Simulation summary

At the PBEsol level, rock salt BaS [Fm-3m] ((110)-plane biaxial strain: -0.8%) shows a bulk modulus K of 49 GPa. When unstrained BaS (Fm-3m) is measured, the bulk modulus is 55.1 GPa (diamond-anvil powder XRD). According to PBEsol, TiSiRu2 [P4/mmm] has a bulk modulus K of 264 GPa. At the PBEsol level, hexagonal TaB2 (at 3 GPa) shows a bulk modulus K of 332 GPa. Experiment gives TaB2 (AlB2-type hexagonal, P6/mmm) a bulk modulus of 336.3 GPa (powder, equation of state from high-pressure X-ray diffraction). At the PBEsol level, W4Al2CN [P-3m1] shows a bulk modulus K of 259 GPa. At the PET-OMAD-S (machine-learned potential) level, TiNiGe half-Heusler shows a bulk modulus K of 149 GPa. At the PBE level, TmIr3B3 [P63/m] shows a bulk modulus K of 155 GPa. At the r2SCAN level, PbMg(CO3)2 [R-3c] shows a bulk modulus K of 91 GPa. According to r2SCAN, PdPb2 [I4/mcm] has a bulk modulus K of 74 GPa. At the PBEsol level, Hf3TiB8 [P6/mmm] shows a bulk modulus K of 264 GPa. According to MACE-MPA-0 (machine-learned potential), rock salt ScSe has a bulk modulus K of 72 GPa. At the r2SCAN level, Ce4AuN4Br3 [Amm2] shows a bulk modulus K of 43 GPa. At the PBEsol level, Zn4TeSe3 [P-43m] shows a bulk modulus K of 61 GPa. According to PBEsol, NaTaN2 [R-3m] ((11-20)-plane biaxial strain: -0.8%) has a bulk modulus K of 152 GPa. According to PET-OMAD-S (machine-learned potential), LaNi2P2 [I4/mmm] has a bulk modulus K of 120 GPa. At the PET-OMAD-S (machine-learned potential) level, HfZr2C3 [I4/mmm] shows a bulk modulus K of 227 GPa. At the PET-OMAD-S (machine-learned potential) level, CdHgSeTe [P3m1] shows a bulk modulus K of 44 GPa. At the PET-OMat-S (machine-learned potential) level, hexagonal NiTe shows a bulk modulus K of 93 GPa. Experiment gives it a bulk modulus of 103 GPa. At the PBE level, SbCuS2 [P3m1] shows a bulk modulus K of 68 GPa. As measured, SbCuS2 (Pnma) has a bulk modulus of 49 GPa (single crystal, synchrotron single-crystal XRD in neon). According to r2SCAN, petedunnite (CaZnSi2O6) [C2/c] has a bulk modulus K of 118 GPa. Experiment gives it a bulk modulus of 109.6 GPa (single crystal, high-pressure single-crystal X-ray diffraction). According to PBE, Ho2ReIrB4 [Pmn21] has a bulk modulus K of 205 GPa. At the PBE level, Zr2Ti7O9 [P-62m] shows a bulk modulus K of 209 GPa. At the PBEsol level, B3 AlP ((001)-plane biaxial strain: +2%) shows a bulk modulus K of 80 GPa. In the lab, unstrained AlP (F-43m) shows a bulk modulus of 95 GPa. According to PET-OMat-S (machine-learned potential), Li2ZnGe [F-43m] has a bulk modulus K of 50 GPa. According to r2SCAN, TaZnAl [Cmcm] has a bulk modulus K of 169 GPa.